Computed values

According to revPBE, ordered Li2Se0.5S0.5 [#166] (superlattice with a 1 + 1 repeat) has a hole eff. mass (directional harmonic avg.) of 0.649 m_0.
At the DFT-PBEsol level, ordered Sn0.75Si0.25C [#215] ((001)-plane biaxial strain: +1%, cell clamped out of plane) shows a hole eff. mass (directional harmonic avg.) of 0.496 m_0, a strain energy E_s of 2.959 meV atom⁻¹ and an avg. in-plane stress (+ = tension) of 3.374 GPa.
According to DFT-PBEsol, Tl2SiF6 [#225] has a hole eff. mass (directional harmonic avg.) of 1.109 m_0, an isotropic shear modulus μ (Hill approximation) of 6.22 GPa, an E_VRH of 17.23 GPa, an elastic stiffness c11 of 33.64 GPa and an elastic stiffness c12 of 20.40 GPa.
According to DFT-PBEsol, InAl2PAs2 [#156] (fixed GaAl2PAs2 cell) has a hole eff. mass (directional harmonic avg.) of 0.230 m_0.
At the GFN1-xTB (tight binding) level, ZrSi4GeN8 [#82] (remark: doubtful) shows a hole eff. mass (directional harmonic avg.) of 7.675 m_0.
According to DFT (r2SCAN), zinc-blende GaP [#216] has a hole eff. mass (directional harmonic avg.) of 0.225 m_0. Experiment gives GaP (F-43m) a hole mass of 0.6 m_e (cubic).
At the DFT-PBE level, zinc-blende ZnTe shows a hole eff. mass (directional harmonic avg.) of 0.182 m_0. Measurements on it find a hole mass of 0.68 m_e.
According to optB88-vdW, Li3NbS4 [#215] has a hole eff. mass (directional harmonic avg.) of 2.016 m_0.
At the DFT-PBEsol level, SrGaGeH [#156] shows a hole eff. mass (directional harmonic avg.) of 0.192 m_0, an isotropic shear modulus μ (Hill approximation) of 42.69 GPa, an E_VRH of 100.7 GPa, an elastic stiffness c11 of 142.0 GPa and an elastic stiffness c12 of 32.88 GPa.
At the DFT (LDA) level, Zn5HgTe6 [P3m1] shows a hole eff. mass (directional harmonic avg.) of 0.191 m_0.
At the DFT (LDA) level, zinc-blende CdSe [F-43m] (+0.8% biaxial strain in the (111) plane) shows a hole eff. mass (directional harmonic avg.) of 0.146 m_0, a strain energy E_s of 0.993 meV atom⁻¹ and an avg. in-plane stress (+ = tension) of 0.703 GPa. Experiment gives unstrained CdSe (P63mc) a hole mass of 0.6 m_e.
According to DFT (LDA), La2O2Se [#164] (+2.25% [0001] uniaxial strain) has a hole eff. mass (directional harmonic avg.) of 0.795 m_0.
At the DFT (r2SCAN) level, rhombohedral BaTiO3 (remark: doubtful) shows a hole eff. mass (directional harmonic avg.) of 1.210 m_0.
According to TPSS, BaTeO4 [#88] (remark: doubtful) has a hole eff. mass (directional harmonic avg.) of 7.369 m_0.
At the r2SCAN+D3(BJ) level, CdCl2-type CdBr2 [R-3m] (+3% uniaxial strain along [11-20]) (remark: doubtful) shows a hole eff. mass (directional harmonic avg.) of 1.280 m_0.
At the WC level, LiAlGeO4 [I-4] (remark: doubtful) shows a hole eff. mass (directional harmonic avg.) of 4.756 m_0.
At the DFT (r2SCAN) level, cubic BAs [F-43m] (at 3 GPa) shows a hole eff. mass (directional harmonic avg.) of 0.220 m_0.
According to DFT-PBE, cubic ZnIn2S4 has a hole eff. mass (directional harmonic avg.) of 0.996 m_0.
According to GFN1-xTB (tight binding), AlB7N8 [#38] (remark: doubtful: it relaxed to a cell whose proportions differ from the given one's by over 8%) has a hole eff. mass (directional harmonic avg.) of 2.160 m_0.
According to GFN1-xTB (tight binding), 3C-SiC [#216] (-1% [001] uniaxial strain) has a hole eff. mass (directional harmonic avg.) of 0.726 m_0, a strain energy E_s of 0.860 meV atom⁻¹ and a uniaxial stress σ (positive in tension) of -2.429 GPa. In the lab, unstrained SiC (3C, F-43m) shows a hole mass of 0.45 m_e.
According to DFT (r2SCAN), hexagonal ZnS (at 7.5 gigapascals) has a hole eff. mass (directional harmonic avg.) of 0.482 m_0. Experimentally, ZnS (P63mc) at ambient pressure has a hole mass of 0.49 m_e (in the basal plane, top).
According to mBJ, zinc-blende SiGe [F-43m] (at 1 GPa) has a hole eff. mass (directional harmonic avg.) of 0.192 m_0.
According to vdW-DF2, tetragonal PbTiO3 [#99] ((001)-plane biaxial strain: +2%, cell clamped out of plane) has a hole eff. mass (directional harmonic avg.) of 0.560 m_0.
According to DFT (LDA), LiBGeSe4 [#82] has a hole eff. mass (directional harmonic avg.) of 1.013 m_0.